Calculated properties

hybrid DFT (HSE06) gives Cu1 K1 Na4 O2 S1 [P4/mmm] a calculated band-gap energy of 3.10 eV.

B3LYP gives AgBiP2Se6 [R-3] (on the r2SCAN+rVV10 structure) (remark: it relaxed far from the starting structure) a calculated band-gap energy of 2.39 eV. Experimentally, AgBiP2Se6 (R-3) has a band gap of 1.6 eV (an indirect gap, at 20 K, by optical transmission, on a thin flake).

DFT (r2SCAN) predicts that Cu5 Ga1 Ge1 [Cmcm] has a calculated band-gap energy of 0.00 eV.

DD-r2SCANH with spin-orbit coupling gives Na5CuP2 [P63/mmc] a calculated band-gap energy of 1.79 eV.

QSGW gives N2 Sr1 Zr1 [R-3m] a calculated band-gap energy of 1.75 eV.

DFT (r2SCAN) gives IrGe4 [P3121] (+2% uniaxial strain along [11-20], other dimensions held) a calculated band-gap energy of 0.00 eV.

hybrid DFT (HSE06) predicts that Cl1 Cs1 Cu1 I1 [Cmcm] has a calculated band-gap energy of 3.44 eV.

hybrid DFT (HSE06) gives Cl6 Hg2 Li1 Rb1 [R-3] a calculated band-gap energy of 3.89 eV.

hybrid DFT (HSE06) gives C25H28N2O12S2 [P1] a calculated band-gap energy of 3.43 eV.

DFT (r2SCAN) gives Ce5Mg41 [I4/m] a calculated band-gap energy of 0.00 eV.

r2SCAN+rVV10 predicts that Al2 Mg1 Se4 [I-4] has a calculated band-gap energy of 3.34 eV.

DFT (r2SCAN) predicts that Al3 C1 Nb3 [Fd-3m] has a calculated band-gap energy of 0.00 eV.

r2SCAN+rVV10 predicts that Fr4CmO4 [C2/m] has a calculated band-gap energy of 0.72 eV.

hybrid DFT (HSE06) gives Li1 Rb1 S1 [P4/nmm] a calculated band-gap energy of 3.95 eV.

hybrid DFT (HSE06) predicts that Ag1 In1 Sn1 [C2/m] (+2% [001] uniaxial strain, lateral dimensions fixed) (remark: doubtful: it relaxed to a cell whose proportions differ from the given one's by over 8%) has a calculated band-gap energy of 0.00 eV.

r2SCAN+rVV10+SOC gives Cu2 Te3 Zr1 [C2/m] (external pressure of 8 GPa) a calculated band-gap energy of 0.00 eV.

hybrid DFT (HSE06) predicts that Ba2 Sn1 [Pnma] has a calculated band-gap energy of 0.36 eV.

hybrid DFT (HSE06) gives B1 Cd1 Ga1 O4 [I-4] a calculated band-gap energy of 4.28 eV.

PBEsol+U gives Cl4 Cu3 Li1 [I-42m] a calculated band-gap energy of 2.23 eV.

r2SCAN+rVV10 predicts that Ag2 Ce1 Cl8 [C2/c] has a calculated band-gap energy of 0.54 eV.

hybrid DFT (HSE06) predicts that scheelite SrWO4 [I41/a] has a calculated band-gap energy of 6.07 eV.

hybrid DFT (HSE06) gives Fe2Ta11Se8 [Pnnm] a calculated band-gap energy of 0.00 eV.

hybrid DFT (HSE06) gives Bi1 In1 S4 Tl2 [C2/m] a calculated band-gap energy of 1.34 eV.

hybrid DFT (HSE06) gives B4 O12 Sr1 Y3 [R32] a calculated band-gap energy of 0.00 eV.

evGW0@r2SCAN predicts that Cs2KCuF6 [Fm-3m] (-2.4% biaxial strain in the (111) plane, other dimensions held) has a calculated band-gap energy of 6.37 eV.

hybrid DFT (HSE06) gives the (101) surface plane of triuranium silicide [I4/mcm] (7.3 Å thick film) a calculated band-gap energy of 0.00 eV. Experimentally, bulk U3Si (I4/mcm) has a band gap of 0 eV (metallic, no gap).

DFT (r2SCAN) predicts that LaMgPd2Ga [I-4m2] has a calculated band-gap energy of 0.00 eV.

hybrid DFT (HSE06) predicts that ammonium chloride [P4/nmm] has a calculated band-gap energy of 6.60 eV.

r2SCAN+rVV10 gives Cu2 Mg1 O4 Zn1 [Pmm2] a calculated band-gap energy of 0.00 eV.

DFT-PBEsol gives B1 Mo1 Re2 [Cmcm] a calculated band-gap energy of 0.00 eV.

hybrid DFT (HSE06) predicts that BiSbS3 [Pnma] has a calculated band-gap energy of 1.71 eV.

hybrid DFT (HSE06) predicts that Ce1 O12 Rb2 U3 [R-3m] has a calculated band-gap energy of 3.56 eV.